According to r2SCAN+U, UMo2O8 [Pban] has a formation energy from the elements of -2.45 eV per atom. According to PBEsol, the TiAu2Cu (110) surface [P4/mmm] (6.3-Å-thick slab) has an average DOS within approximately ±0.2 eV of the Fermi level of 0.766 states/eV per atom, a degree of spin polarisation around EF of -1.73 % and a highest spin moment of any atom of 0.093 μ_B. According to r2SCAN+rVV10, a neutral Te vacancy in PbTe2 [Pa-3] (Te-rich) has a formation energy of the unrelaxed defect of 1.34 eV and a ΔM_tot of 0.0 μ_B. According to HSE06, the (101) surface of NaNb3O8 [Ibam] (ending in half a plane of O over O, from the bulk band edges) has a VBM depth below vacuum of 8.87 eV. At the r2SCAN+rVV10 level, Sn2OH2 [C2/m] shows a ρ_calc of 5.193 g cm⁻³, a mean distance to the closest neighbouring atom of 1.983 Å, an a of 8.609 Å, a lattice parameter b of 7.727 Å, a unit cell dimension c of 4.933 Å and a conventional unit cell angle β of 95.38 deg. At the r²SCAN level, HfFe6Ge6 [P6/mmm] shows a DOS at EF of 0.22 per eV per atom. According to r²SCAN, L21 Ru2FeSn has a bulk elastic modulus of 219 GPa. According to LAK, K2NiF4-type Ba2ZrO4 has a median photon energy hν for optical transitions of 8.755 eV. According to PBEsol, Ba2HgAsBi [Cc] has a calculated energy of the lowest unoccupied state relative to the highest occupied state of 0.000 eV. At the r2SCAN+rVV10 shifted to the HSE06 gap level, C14H12CdN4O5S2 [C2/c] shows a refractive index (589 nm, 32° from c) of 1.58, a refractive index at 589 nm in a direction 31° from the a axis of 1.94 and an index of refraction along b at a wavelength of 589 nm of 1.99. At the r²SCAN level, TaAlGe [C2/c] shows a N(EF) with SOC of 0.29 per eV per atom. According to r2SCAN+rVV10, Fr2Rb5O2Br3 [I4/mmm] has a shortest Rb–O bond length of 2.73 Å, a shortest Fr–O bond length of 2.76 Å and a shortest Rb–Br bond length of 3.56 Å. According to r2SCAN+rVV10, Pt(001) in contact with scheelite-structured BaWO4(001) (remark: this method failed a lab check: a work of adhesion's change between two substrates) has an ideal work of separation of 0.850 J m⁻², a work of adhesion Wad (at most 2γ_metal) of 0.854 J m⁻² and a Young–Dupré contact angle of 131 deg. At the r2SCAN+SOC level, CrPd5Bi [P4/mmm] shows a magnetic anisotropy constant K of -1.19 MJ/m³ and a magnetocrystalline anisotropy energy of -0.89 meV per magnetic atom. At the PBEsol level, Ca2HgO2Cl2 [C2/m] shows a bulk elastic modulus of 48 GPa. According to r²SCAN, a neutral Co vacancy in orthorhombic MnCoSi (Co-rich) has a formation energy of the unrelaxed defect of 2.03 eV and a ΔM_tot of -1.1 μ_B. At the HSE06 level, a Ge substitutional paired with a Se substitutional in Si-I shows a double donor level (+2/+1) above Ev of 0.57 eV, a double donor level (+2/+1) below Ec of 0.58 eV, a donor level (+1/0) above Ev of 0.92 eV and a donor level (+1/0) below Ec of 0.22 eV. At the r2SCAN+rVV10 level, Ba2YS3 [P-3m1] (remark: metallic, and in good metals electrons carry most of the heat) shows a Wiedemann–Franz estimate of the electron thermal conductivity in r2SCAN at 300 K of 21 W/mK, a bulk modulus divided by modulus of rigidity of 1.73, a longitudinal wave speed cL of 4.88 km s⁻¹, a transverse sound velocity of 2.79 km s⁻¹, an average sound velocity of 3.10 km s⁻¹, a ΘD of 305 K and a minimum lattice contribution to the thermal conductivity of 0.64 W/mK. Experiment gives CuFeO2 (delafossite, rhombohedral, R-3m) a saturation moment per atom of 1.25 μB (powder, in a saturating field, 8 K, pulsed-field magnetization). Experiment gives CuFeO2 (R-3m) an ordered moment of 4.4 μB (for Fe, by neutron diffraction). According to r2SCAN+U, CuFeO2 [Pc] has a largest atomic magnetic moment of 3.66 μ_B, a magnetisation μ0M of 0.00 T and an energy by which FM order is favored over the best competing order of -183 meV per magnetic atom. At the r2SCAN+rVV10 level, a RuAl(110) contact to 1L Bi2Te3 (remark: the sheet didn't stay whole) shows an ideal work of separation (unrelaxed) of 2.085 J m⁻², an interface distance d of 2.362 Å, a work function Φ of the contact of 4.784 eV and an E_vac(with sheet) − E_vac(without sheet) of -0.047 eV. At the r²SCAN level, La4NiIr3 [Pmm2] shows an intensity reflection coefficient at 450 nm of 57 %, an intensity reflection coefficient at 550 nm of 59 %, an intensity reflection coefficient at 633 nm of 58 % and an intensity reflection coefficient at 650 nm of 58 %. According to r2SCAN+rVV10, Sr2LaInN [P4/mmm] has an occupation n_5d per La atom of 1.9, a lanthanum 5d band centre (filled states only, Fermi level at zero) of -1.69 eV, an occupation n_4f per La atom of 0.2, a lanthanum 4f band centre (filled states only, Fermi level at zero) of -1.38 eV, an occupation n_5s per In atom of 1.5 and an indium 5s band centre (filled states only, Fermi level at zero) of -4.98 eV. At the r2SCAN+rVV10 shifted to the HSE06 gap level, Rb3Dy2TmS6 [C2/m] (remark: 4f levels left out) shows a photon energy hν at the 1 per micron onset of direct absorption of 3.91 eV, a calculated absorption onset energy minus bandgap of 0.70 eV, a photon energy hν at the 10 per micron onset of direct absorption of 3.97 eV, a direct absorption coefficient at 589 nm of 0.00 per μm and an ideal solar cell efficiency for a 0.5 μm thick absorber with direct absorption only of 0.1 %. According to r2SCAN+rVV10, LiZn10GaGe8Se16S12 [C2] has a magnetic moment of 0.00 μB/atom.